With r2SCAN, we obtain for Hf₂Zn₃Ga₃ in Pmmm, no. 47 a Re(ε) at 633 nm of 16 and an imaginary permittivity ε″ at 633 nm of 22. Calculations on BaPd₂Bi₂ in P4/nmm, no. 129 with r²SCAN+rVV10 yield a Re(ε) at 633 nm of -5.0 and an imaginary permittivity ε″ at 633 nm of 7.3. Calculations on Fe(N₂H₄)(PO₄) in Pccn, no. 56 with r2SCAN yield a per-atom electron population of the occupied N(2p) states of 3.8, an occupied N 2p band center relative to the valence band maximum of -5.89 eV, a per-atom electron population of the occupied H(1s) states of 0.4 and an occupied H 1s band center relative to the valence band maximum of -7.05 eV. Calculations on the Rh₂Sb–AlGaN₂(000-1) interface with r²SCAN with HSE06 band edges (remark: this method failed its lab check) yield an n-type Schottky barrier height of 2.89 eV and a p-type Schottky barrier height of 1.29 eV. Calculations on ZnTiF₆ in Fm-3m, no. 225 (under 16 GPa) with G0W0+BSE yield an E_b (lowest direct exciton) of 1.969 eV, a first bright exciton energy E_X of 6.609 eV and a refractive index n at 589 nm with electron-hole interaction of 1.540. With r2SCAN, we obtain for Ca3(BO3)2 in R-3c a heat of formation of -3.15 eV per atom. In experiments on it, the formation enthalpy is -3429.1 kJ/mol (298 K). Calculations on Zr₂Rh₃Au in P-3m1, no. 164 with r2SCAN (remark: metallic, and in good metals electrons carry most of the heat) yield a Pugh ratio (K/G) of 3.92, a longitudinal sound velocity v_L of 4.76 km s⁻¹, a sound velocity v_T (shear mode) of 2.07 km s⁻¹, an average sound velocity of 2.34 km s⁻¹, a T_Debye of 273 K and a minimum phonon thermal conductivity of 0.76 W/mK. Calculations on CsCdP in P4/nmm, no. 129 with r²SCAN with the gap of HSE06, with independent particles yield a n_max at 1550 nm of 2.89. Calculations on FeGeSe in P2₁/c, no. 14 with r2SCAN yield an electron DOS effective mass of 2.7 m_0, a conduction-band effective DOS at 300 K of 1.1e+20 per cm³, an energy difference between the first and second conduction bands of 0.26 eV, an effective mass of holes of 3.1 m_0, a hole density-of-states effective mass of 9.6 m_0 and a valence band effective density of states N_v at 300 K of 7.5e+20 per cm³. Calculations on YMgCo₂Ni₂ in Imm2, no. 44 with r²SCAN+rVV10 yield a G of 51 GPa and a Young's modulus of 135 GPa. With r²SCAN+rVV10, we obtain for CHCuN₇ in P2₁2₁2₁, no. 19 a V_zz(H) of 2.89 ×10²¹ V/m², a η_Q(H) of 0.08, a H NQCC (absolute value) of 0.200 MHz and a highest pure quadrupole resonance frequency of hydrogen of 0.154 MHz. With r²SCAN and r²SCAN+rVV10, we obtain for CaMg2SbAs in P3m1 (remark: signs depend on the cell's orientation) an ionic contribution to the electro-optic coefficient r33 of 0.63 pm/V, an ionic contribution to the electro-optic coefficient r22 of -0.12 pm/V, an ionic contribution to the electro-optic coefficient r51 of 0.16 pm/V and an ionic contribution to the electro-optic coefficient r13 of 0.06 pm/V. With r2SCAN, we obtain for an oxygen divacancy (V_O–V_O) in monoclinic ZrO₂ a (4+/3+) CTL above the VBM of 2.45 eV, a (3+/2+) CTL above the VBM of 2.74 eV, a (2+/+) CTL above the VBM of 3.02 eV, a (+/0) CTL above the VBM of 3.37 eV, an acceptor ionization energy (0/−) of 3.95 eV and a (−/2−) CTL above the VBM of 4.16 eV. Calculations on Y₃IrGa₃Si₂ in P-62m, no. 189 with r2SCAN yield a heat of formation of -0.85 eV per atom. With r2SCAN, we obtain for La2Mn2Si2N in C2/m a calculated bandgap energy of 0.00 eV. With PBEsol, we obtain for Na in Im-3m a V/N of 36.3 Å^3/atom. Measurements on it find a volume of 37.98 Å³/atom (78 K, diffraction). Calculations on Mn3SiO4F2 in Pnma (at 600 K) with r²SCAN+U yield a lattice thermal conductivity along the a axis of 1.6 W/mK, a b-axis lattice thermal conductivity of 1.9 W/mK and a c-axis lattice thermal conductivity of 2.1 W/mK. With r²SCAN+rVV10, we obtain for Rb₂In₂As₂O in C2/m, no. 12 a Rb a-axis RMS displacement at 298 K of 0.128 Å, a u_rms(Rb) along b at 298 K of 0.141 Å, a r.m.s. amplitude of thermal vibration of Rb along the c-axis at T = 298 K of 0.135 Å, an In a-axis RMS displacement at 298 K of 0.088 Å, a u_rms(In) along b at 298 K of 0.100 Å and a r.m.s. amplitude of thermal vibration of In along the c-axis at T = 298 K of 0.114 Å. With r2SCAN, we obtain for Sr₃Ga₂Ge₃ in Cmcm, no. 63 an unscreened Drude plasma energy of 1.83 eV, a minimum unscreened plasma energy over polarizations of 1.31 eV, a lowest-energy plasmon of 12.39 eV, a total solar absorptance of an opaque surface of 53 %, a daylight transmission at 10 nm thickness of 24 % and a spectral width of the indefinite-permittivity range of 0.00 eV. Calculations on Sc₇Ag₂Te₂ in Imm2, no. 44 with r2SCAN yield a V_zz(Ag) of 7.18 ×10²¹ V/m² and a η_Q(Ag) of 0.68. With r2SCAN, we obtain for CaLaGa in Cmcm, no. 63 a net spin moment of 0.04 μB per atom. Calculations on Ag₃P₂O₇ in Imma, no. 74 with r2SCAN yield an asymptotic Curie temperature of -149 K. Calculations on NaMoF₄ in P2₁/c, no. 14 with r²SCAN+U yield an E_hull of 0.0 meV per atom and a crystallographic density D_x of 3.85 g cm⁻³. Calculations on Ag₂CdSiTeS₃ in Cm, no. 8 with HSE06 + SOC yield a Seebeck coefficient at zero doping and 900 K with 1/τ(E) ∝ DOS(E) of -825 μV/K.